| compound | space group | system | theory | remark | result | measured |
|---|---|---|---|---|---|---|
| orthorhombic Au4Mg | Imma | - | r2SCAN | - | N_5d(EF) of Au in states/(eV·Au atom) 0.074 | - |
| pyrite-type SiAs2 | Pa-3 | holes | r²SCAN + SOC | The undoped crystal's own electrons and holes change the coefficient by 10 μV/K or more up to 10²¹ per cm³ at 300 K, up to 10²¹ at 600 K and up to 10²¹ at 900 K, and the second set's often at heavier doping and lower temperature too. Those values hang on the overlap, and on giving electrons and holes the same relaxation time. r2SCAN can close a real gap. HSE06 gives these bands no gap | Seebeck coefficient α for a doping density of 1e+18/cm³ at 600 K 10 μV K⁻¹; Seebeck coefficient α for a doping density of 1e+19/cm³ at 600 K 10 μV K⁻¹; Seebeck coefficient α for a doping density of 1e+20/cm³ at 600 K 9 μV K⁻¹; Seebeck coefficient α for a doping density of 1e+21/cm³ at 600 K 7 μV K⁻¹ | - |
| BeO | P63/m | - | r2SCAN | - | nearest-neighbour bond length d(Be–O) 1.58 Å | - |
| monoclinic PtSrBa3 | C2/m | - | r²SCAN+rVV10 | - | average Bader volume of Ba 48.1 Å3; average Bader volume of Sr 62.6 Å3; average Bader volume of Pt 47.2 Å3 | - |
| Li | Im-3m | - | r²SCAN+D3(BJ) | - | atomic volume 20.2 Å³/atom | volume 21.61 Å³/atom (293 K, diffraction) |
| HfZrO4 | P-4m2 | - | r²SCAN shifted to the HSE06 gap | - | refractive index at 589 nm (E ⊥ c) 2.20; refractive index along the c axis at 589 nm 2.10 | - |
| monoclinic UCdLi2S4 | P2/m | - | r2SCAN | - | occupied S 3p band center relative to the valence band maximum -3.20 eV | - |
| ErS/InAs(110) metal-semiconductor junction | - | - | r2SCAN | - | specific interface energy γi 0.38 J m-2 | - |
| tetragonal Zn3Au4Mg | P4/mmm | - | r2SCAN | - | per-atom electron population of the occupied Au(5d) states 9.8; occupied Au 5d band center relative to the Fermi level -5.12 eV; per-atom electron population of the occupied Zn(3d) states 10; occupied Zn 3d band center relative to the Fermi level -7.87 eV | - |
| C12H15N3O | P-1 | - | r²SCAN+rVV10 | - | E above hull 154 meV atom⁻¹; cohesive energy per atom 4.80 eV atom⁻¹; mass per unit volume 1.36 g/cm3 | - |
| orthorhombic CrTiB2 | Amm2 | - | r2SCAN | - | N_3d(EF) of Ti in states/(eV·Ti atom) 0.16; N_3d(EF) of Cr in states/(eV·Cr atom) 0.45; N_2p(EF) of B in states/(eV·B atom) 0.022 | - |
| hexagonal Sc2GeN | P63/mmc | - | r2SCAN | - | E_form -1.44 eV atom⁻¹ | - |